First-principles data

r2SCAN predicts that tetragonal Mn4RhV5 [P4/mmm, no. 123] has a net magnetic moment of 0.04 μB/atom.
r2SCAN gives monoclinic Ba2O5Pu [C2/c, no. 15] a net magnetic moment of 0.00 μB/atom.
r2SCAN+rVV10 gives hexagonal Bi3CuGd5 [P6_3/mcm, no. 193] a net magnetic moment of 4.42 μB/atom.
revPBE+D3 predicts that berthierite (FeS4Sb2) (remark: D3 may have made this false; in its own antiferromagnetic order) has a net magnetic moment of 0.00 μB/atom.
PBE0 predicts that EuAuSb [P63/mmc] has a net magnetic moment of 2.33 μB/atom. Experiment gives EuAuSb (P63/mmc) a saturation moment per atom of 2.28 μB (single crystal, in a saturating field, along c, Isothermal magnetization at 2 K).
BLYP gives hexagonal Ni7Pt2 [P-62m, no. 189] a net magnetic moment of 0.59 μB/atom.
r2SCAN predicts that D019 Fe3Ga [P63/mmc] has a net magnetic moment of 1.79 μB/atom.
r2SCAN gives triclinic O2S22Sr6V9 [P-1, no. 2] a net magnetic moment of 0.28 μB/atom.
r2SCAN predicts that monoclinic CeN3PuSr [P2_1/m, no. 11] has a net magnetic moment of 0.83 μB/atom.
r2SCAN predicts that monoclinic BrC2Li3 [Cm, no. 8] has a net magnetic moment of 0.00 μB/atom.
r2SCAN+rVV10 gives trigonal Br4CuIn [P-3, no. 147] a net magnetic moment of 0.00 μB/atom.
r2SCAN gives Y2TeO6 [P321] a net magnetic moment of 0.00 μB/atom.
r2SCAN predicts that ScVIr2Sb2 [Pmn21] has a net magnetic moment of 0.00 μB/atom.
WC gives tetragonal ordered MnCo2Si0.5Ge0.5 [P4/mmm, no. 123] a net magnetic moment of 1.25 μB/atom.
HSE06 predicts that Nb3O7F [Cm] has a net magnetic moment of 0.00 μB/atom.
PBEsol predicts that tetragonal Ni8V [I4/mmm, no. 139] has a net magnetic moment of 0.15 μB/atom.